First-principles data

Calculations on K2SbF5 in P21/c with hybrid DFT (HSE06) yield a calculated minimum direct energy gap of 6.02 eV, a calculated E_gap with SO coupling of 5.93 eV and a calculated smallest same-k valence-to-conduction gap with SOC of 5.99 eV. With r2SCAN shifted to the HSE06 gap, we obtain for K5(AsO4)F2 in #38 a refractive index n (λ → ∞) of 1.51, an electronic part of the relative permittivity (εel) of 2.28, an optical constant n at 589 nm of 1.52, a static electronic birefringence of 0.003, a Δn(589 nm) of 0.002 and an Abbe no. of 59. With r2SCAN+rVV10, we obtain for C12H12Cl2N4O4Pd in #9 a distance to the convex hull of 378 meV per atom, a cohesive energy Ec of 4.70 eV per atom and a density of 1.99 g/cm^3. Calculations on Ni2CuAl in #47 with DFT (r2SCAN) yield a density of 7.657 g/cm^3, an average nearest-neighbor distance of 2.460 Å, a lattice parameter a of 2.710 Å, a lattice parameter b of 3.140 Å, a c lattice constant of 5.298 Å and a mean distance d_avg of the 12 nearest atoms from the Ni site of 2.534 Å. Calculations on Mo5Cr in C2/m with DFT (PBEsol) yield a density of states within about 0.2 eV of the Fermi energy of 0.652 states/eV per atom. With DFT (r2SCAN), we obtain for Ag2Pb2NpO6 in #12 an energy separation to the next valence band of the same spin of 0.22 eV and a separation of the valence-band edges of the two spin channels of 0.27 eV. Calculations on Sr3Al3N5 in #2 with GW (G₀W₀@r2SCAN) yield a calculated energy gap of 3.78 eV. Calculations on VCr2Mn in I4/mmm with DFT (r2SCAN) yield a V atomic magnetic moment μ(V) of -1.89 μB and a Mn atomic magnetic moment μ(Mn) of 2.96 μB. With hybrid DFT (HSE06), we obtain for TcIn26P26Se in #216 a calculated energy gap of 0.00 eV. With DFT (r2SCAN), we obtain for Ni25Si9 in #147 a mean Bader charge on nickel atoms of -0.20 e and a mean Bader charge on silicon atoms of 0.55 e. Calculations on In2Al2STe3 in #156 with vdW-DF-cx (remark: doubtful: it includes the strain energy of another functional's geometry) yield a formation energy per atom of -0.38 eV per atom. With DFT (r2SCAN), we obtain for CuZn5 in #51 a volume-normalised absorption cross-section of a small spherical particle in water over 400–700 nm of 7.1 μm²/μm³ and a volume-normalised absorption cross-section of a small spherical particle in water over 700–1350 nm of 4.7 μm²/μm³. Calculations on Ba3InN in #12 with r2SCAN+rVV10 yield a mean Bader charge on barium atoms of 1.15 e, a mean Bader charge on indium atoms of -1.66 e and a mean Bader charge on nitrogen atoms of -1.78 e. Calculations on Cu3AsS4 in P-43m (-2.4% biaxial strain in the (001) plane) with BEEF-vdW yield a density of states within about 0.2 eV of the Fermi energy of 0.384 states/eV per atom, an E_strained − E_unstrained of 5.467 meV per atom and a ⟨σ∥⟩ (tension positive) of -1.882 GPa. With DFT (r2SCAN), we obtain for a (10-10) slab of YMgCu2 in #194 (terminated by half a layer of Mg over YCu2) a work function φ of 3.37 eV. With HSE06 + spin-orbit coupling, we obtain for holes in the valence band of CdSO4 in #63 a Seebeck coefficient α for a doping density of 1e+18/cm³ at 900 K of 785 μV/K, a Seebeck coefficient α for a doping density of 1e+19/cm³ at 900 K of 587 μV/K, a Seebeck coefficient α for a doping density of 1e+20/cm³ at 900 K of 391 μV/K and a Seebeck coefficient α for a doping density of 1e+21/cm³ at 900 K of 204 μV/K. Calculations on free carriers (electrons) in SrIr2Ge2 in #139 with HSE06 + spin-orbit coupling yield a Seebeck coefficient α for a doping density of 1e+18/cm³ at 900 K of -2 μV/K, a Seebeck coefficient α for a doping density of 1e+19/cm³ at 900 K of -2 μV/K, a Seebeck coefficient α for a doping density of 1e+20/cm³ at 900 K of -2 μV/K and a Seebeck coefficient α for a doping density of 1e+21/cm³ at 900 K of -2 μV/K. Calculations on ordered In0.8Ga0.2As in #44 (-1% uniaxial strain along [100]) with HSE12s yield a calculated energy gap of 0.56 eV. Measurements on In0.8Ga0.2As (alloy, zinc blende, F-43m) find a band gap of 0.55 eV (film, 77 K, photoluminescence). With DFT (LDA), we obtain for Mg2CdO3 in #164 (at 4 GPa) a volume per atom of 10.0 Å³ per atom. With EAM (force field), we obtain for NiAu5 in P2/m (remark: without LO-TO splitting) a maximum zone-center phonon frequency (no LO-TO splitting) of 149 cm⁻¹. With Boltzmann equation in r2SCAN+U+rVV10, we obtain for Ga2VO4 in #74 a wave-like tunneling fraction of the lattice thermal conductivity at room temperature from the Boltzmann transport equation with r2SCAN+U of 1.00 % and a mean fractional linewidth ⟨Γ/ω⟩ at room temperature from the r2SCAN+U phonon Boltzmann equation of 1.00 %. With r2SCAN+rVV10 with HSE06 band edges, we obtain for a Bi(01-12) contact on monoclinic BiVO4(11-1) (remark: this method failed a lab check: a barrier's change between two metals on one substrate) a barrier height ΦBp of 2.52 eV. Calculations on Y4Fe3B6 in C2/m with DFT (r2SCAN) yield a dν/dP of the highest-wavenumber mode of 9.5 cm-1/GPa, a mode gamma of the highest-energy phonon of 1.12, a minimum mode Grüneisen parameter for frequencies at or above 50 cm-1 of 0.0 and a bulk modulus B of 100 GPa. With DFT (r2SCAN), we obtain for PuNiGa in P-62m a principal EFG component Vzz at the Ga site of -4.61 ×10²¹ V/m², an asymmetry parameter of the electric field gradient at Ga of 0.44, a magnitude of CQ(Ga) of 19.1 MHz and a highest ν_NQR(Ga) of 9.84 MHz. Calculations on a (100) slab of SrPdPtBi2 in #11 (terminated by Bi over SrPdBi) with r2SCAN+rVV10 yield a surface formation energy of 0.70 J/m2. Calculations on free carriers (electrons) in LuYO2(O2) in #8 with HSE06 + spin-orbit coupling yield a Seebeck coefficient α for a doping density of 1e+18/cm³ at 600 K of -784 μV/K, a Seebeck coefficient α for a doping density of 1e+19/cm³ at 600 K of -586 μV/K, a Seebeck coefficient α for a doping density of 1e+20/cm³ at 600 K of -389 μV/K and a Seebeck coefficient α for a doping density of 1e+21/cm³ at 600 K of -198 μV/K. Calculations on Zr2FeSi2 in #71 with DFT (r2SCAN) yield a plasma frequency of 2.62 eV, a √⟨v_F²⟩ of 2.88 ×10⁵ m/s, a product of resistivity and mean free path of 21.6 ×10⁻¹⁶ Ω m², a minimum unscreened plasma frequency of 2.54 eV, a maximum plasma frequency of 2.69 eV and a ρλ along the most favorable axis of 20.7 ×10⁻¹⁶ Ω m². With DFT (r2SCAN), we obtain for GaW on amorphous SiO2 (remark: a learned potential made the glass) an effective work function of 4.365 eV, a work function Φ of the detached electrode of 4.435 eV and an unrelaxed W_sep of 0.203 J/m2. With r2SCAN+rVV10 with HSE06 band edges, we obtain for monolayer Ca(OH)2 stacked on monolayer PtSeS (remark: this method failed a lab check: barrier for holes) a VBO (PtSeS relative to Ca(OH)2) of -0.478 eV. Calculations on C24H12B2N4O4 in #2 with r2SCAN+rVV10 shifted to the HSE06 gap yield a refractive index n (λ → ∞) of 2.14, an electronic part of the relative permittivity (εel) of 4.56, an optical constant n at 589 nm of 3.22, a static electronic birefringence of 1.075, a Δn(589 nm) of 3.318 and a direct absorption onset at α = 1 μm⁻¹ of 1.49 eV. Calculations on Ba2AgZrS5 in #36 with r2SCAN+rVV10 yield a shortest Ag–S distance of 2.38 Å, a shortest Zr–S distance of 2.48 Å and a shortest Ba–S distance of 3.05 Å. Calculations on SbSeCl in #12 with r2SCAN+D3(BJ) yield a lowest Γ-point phonon frequency excluding acoustic modes (imaginary reported as negative) of 23.52 cm⁻¹.